Calculations on Ir4Zn (space group I4/m) with DFT (r2SCAN) yield a Drude plasma energy ħΩ_p of 3.35 eV, a root-mean-square Fermi velocity of 3.54 ×10⁵ m/s, a ρ_0λ product of 16.9 ×10⁻¹⁶ Ω m², a lowest Drude plasma frequency of 3.27 eV, a maximum plasma energy ħω_p of 3.51 eV and a ρ_0λ along the best axis of 15.3 ×10⁻¹⁶ Ω m².

Calculations on Ba7B4S13 (space group C2/c) with r²SCAN+rVV10 yield an atomic volume of 25.6 Å3/atom. As measured, it has a volume of 25.84 Å³/atom (diffraction).

Calculations on W5Mn2B6 (space group Amm2) with a learned potential, harmonic, on a structure that the potential relaxed and DFT didn't yield a lowest zone-center optical phonon frequency (MLIP, imaginary shown as negative) of 79 cm⁻¹, a MLIP highest zone-center phonon frequency without the non-analytical correction of 726 cm⁻¹, a lowest cell-doubling zone-boundary phonon frequency (MLIP, imaginary modes shown as negative) of 39 cm⁻¹, a most negative phonon frequency (MLIP, 0 if no imaginary modes) of 0 cm⁻¹, a MLIP maximum phonon frequency of 751 cm⁻¹ and a first moment of the normalised phonon DOS from a machine-learned potential of 364 cm⁻¹.

With DFT (r2SCAN), we obtain for CsAuBr6 (space group R-3) a formation energy per atom of -0.69 eV atom⁻¹.